Simulation summary

We ran r²SCAN+rVV10 on GaSn2O3(BO3) (P2_1/c) and found that its cell volume per atom is 11.9 A^3/atom.
We ran r2SCAN on YbPtZn (Pnma) and found that its average QTAIM atomic volume of Yb is 15.6 Å3, its average QTAIM atomic volume of Pt is 26.7 Å3 and its average QTAIM atomic volume of Zn is 14.9 Å3.
When LuGa2Al4P7 (Imm2) (under 2 GPa pressure) is calculated with vdW-DF, the computed energy band gap is 1.03 eV.
When BaSnCuSe3 (P21/m) (-1% biaxial strain in the (010) plane) is calculated with r2SCAN, the mean density of states in a window of roughly ±0.4 eV centred on EF is 0.417 states/eV per atom, the energy relative to the unstrained structure is 1.035 meV per atom and the mean in-plane normal stress in the tension-positive convention is -0.709 GPa.
We ran r2SCAN on VCr2Pt8 (Immm) and found that its Fermi-level DOS including spin-orbit effects is 0.61 per eV per atom and its E_coh (SOC) is 5.12 eV per atom.
When Pt2Mo-type VNi2 (Immm) ((010) plane strained biaxially by -0.8%) is calculated with AM05, the mean density of states in a window of roughly ±0.2 eV centred on EF is 0.854 states/eV per atom and the mean Fermi speed is 3.550 10⁵ m/s.
When orthorhombic Sb2S3(100) deposited on GaSe(0001) [P6_3/mmc] is calculated with r²SCAN+rVV10, the work per unit area to separate the interface into two free surfaces is 0.22 J/m², the shortest film–substrate distance is 3.40 Å and the interface dipole is 0.03 eV.
We ran r2SCAN on cubic Sr2Si (Fm-3m) and found that its lattice parameter a is 7.631 Å, its calculated density is 3.040 g cm⁻³, its ⟨dNN⟩ is 3.304 Å, its shortest Sr–neighbor distance in the first coordination shell is 3.304 Å and its longest Sr bond length in the first coordination shell is 3.304 Å.
We ran r²SCAN+rVV10 with HSE06 band edges on Bi-site Sn (Sn_Bi) in Bi2TeS2 (R3m) (Wyckoff 3a (0, 0, 0.21), at the chemical potential limit that most favors the defect) and found that its E_form at the VBM (q = +1) is -0.38 eV, its E_form at the VBM (q = 0) is 0.53 eV and its E_form at the VBM (q = -1) is 1.17 eV.
We ran r²SCAN+rVV10 on zero-dimensional perovskite Cs4PbBr6 (R-3c) and found that its cell volume per atom is 41.8 A^3/atom. Experimentally, Cs4PbBr6 (R-3c) has a volume of 42.84 Å³/atom (diffraction).
We ran PBEsol on Pb3S2Se (Cmcm) and found that its calculated density is 6.558 g cm⁻³, its ⟨dNN⟩ is 2.816 Å, its c-axis lattice parameter is 6.011 Å and its average Pb-site bond length (4 nearest neighbors) is 2.917 Å.
When Mg3Zn13 (Amm2) is calculated with r2SCAN, the average QTAIM charge of Mg is 1.55 e and the average QTAIM charge of Zn is -0.36 e.